| formula | space group | system | theory | volume [Å³/atom] | lab value |
|---|---|---|---|---|---|
| LiTi | P4/nmm | - | PBEsol | 18.0 | - |
| InFe7N2 | P4/mmm | - | WC | 10.7 | - |
| AlGa3N3P | P3m1 | - | r²SCAN+SOC | 13.0 | - |
| LiSnN | P63mc | - | mBEEF | 14.9 | - |
| GaZn2Zr2Ge | P-6m2 | - | HSE06 | 17.1 | - |
| Tl2TcCl6 | Fm-3m | - | r²SCAN+rVV10 | 25.6 | - |
| SnAg3Pt4 | I4/mmm | +1.2% isotropic strain within the (110) plane | SG4 | 16.2 | - |
| NiMg4Cu4O9 | C2/m | - | HSE06 | 9.6 | - |
| Ga4P3Sb | I-42m | - | r2SCAN | 22.1 | - |
| B1 ZnO | - | +0.75% axial strain in the [001] direction | SCAN+rVV10 | 9.7 | unstrained ZnO (P63mc): volume = 11.90 Å³/atom (298 K, diffraction) |
| Sc6P2S | P21/c | - | r2SCAN | 20.0 | - |
| Ag2Ti3 | I4/mmm | - | r2SCAN | 17.1 | - |
| molybdenite (MoS2) | P6_3/mmc | - | r²SCAN+rVV10 | 18.1 | volume = 17.86 Å³/atom (diffraction) |
| GaZnAu2Y4 | R-3m | - | r2SCAN | 23.1 | - |
| Ga4As2BiP | I-4 | -0.8% isotropic strain within the (110) plane | HSE12s | 23.9 | - |
| Pt12NiMn3 | P4/mmm | - | r2SCAN | 14.8 | - |
| Cs4Rb3NaF8 | R-3m | - | r2SCAN | 23.4 | - |
| ZnMoNbTi | P4mm | -3% axial strain in the [001] direction | r²SCAN+rVV10 | 15.6 | - |
| ScCu5S | P4/mmm | - | SevenNet-l3i5 (machine-learned potential) | 14.4 | - |
| Pt3NiCs2Ge4 | C222 | - | r2SCAN | 25.2 | - |
| PtSnTiS6 | R3 | 2 GPa | LDA | 18.4 | - |
| SC16 GaAs | - | +1% axial strain in the [110] direction | PBEsol | 20.9 | unstrained GaAs (F-43m): volume = 22.59 Å³/atom (diffraction) |
| HfZrS4 | Cm | - | r²SCAN+D3(BJ) | 22.7 | - |
| SrCaSc4O8 | F-43m | - | rigid-ion Morse (force field) | 14.0 | - |